We ran r2SCAN+U on cubic CaCu3O4 [Pm-3n] and found that its net magnetic moment μ is 0.0 Bohr magnetons per atom.
We ran LDA on hexagonal MnSe [P6_3/mmc] and found that its net magnetic moment μ is 0.0 Bohr magnetons per atom.
We ran r2SCAN on trigonal TlCrIrO6 [P312] and found that its net magnetic moment μ is 0.0 Bohr magnetons per atom.
When cubic YTiF6 [Fm-3m] (+1% biaxial strain in the (110) plane, other dimensions held) is calculated with WC, the net magnetic moment μ is 0.1 Bohr magnetons per atom.
When monoclinic Ca2Y2Sc2ZrTiO12 [Pc] is calculated with r2SCAN, the net magnetic moment μ is 0.0 Bohr magnetons per atom.
When cubic perovskite SrFeO3 (+3% biaxial strain in the (110) plane) is calculated with PBEsol, the net magnetic moment μ is 0.7 Bohr magnetons per atom. Experimentally, unstrained SrFeO3 (Pm-3m) has a saturation moment per atom of 0.7 μB (in a saturating field, 4 K, pulsed-field magnetization along [111]).
When hexagonal Ba2PtNiSb2 [P-6m2] is calculated with PBEsol, the net magnetic moment μ is 0.0 Bohr magnetons per atom.
When tetragonal Ba2Li2CoO2Se2 [I4/mmm] is calculated with mBEEF, the net magnetic moment μ is 0.2 Bohr magnetons per atom.
When monoclinic La4CoN [C2/m] is calculated with r2SCAN+rVV10, the net magnetic moment μ is 0.1 Bohr magnetons per atom.
We ran RPBE on Pt and found that its net magnetic moment μ is 0.0 Bohr magnetons per atom.
When rhombohedral BaSr3Mn4O12 [R-3m] is calculated with r2SCAN, the net magnetic moment μ is 0.0 Bohr magnetons per atom.
We ran r2SCAN+U on monoclinic V2(SO4)3 [C2/c] and found that its net magnetic moment μ is 0.2 Bohr magnetons per atom.
We ran r2SCAN+D3 on Ni2MnIn [Fm-3m] and found that its net magnetic moment μ is 1.2 Bohr magnetons per atom. As measured, it has a saturation moment per atom of 1.1 μB.
We ran r2SCAN on ZrNbMn4 [R3m] and found that its net magnetic moment μ is 0.8 Bohr magnetons per atom.
When cubic NpAl3 [Pm-3m] is calculated with r2SCAN, the net magnetic moment μ is 0.0 Bohr magnetons per atom.
We ran PBEsol on tetragonal VCo3 [I4/mmm] and found that its net magnetic moment μ is 0.5 Bohr magnetons per atom.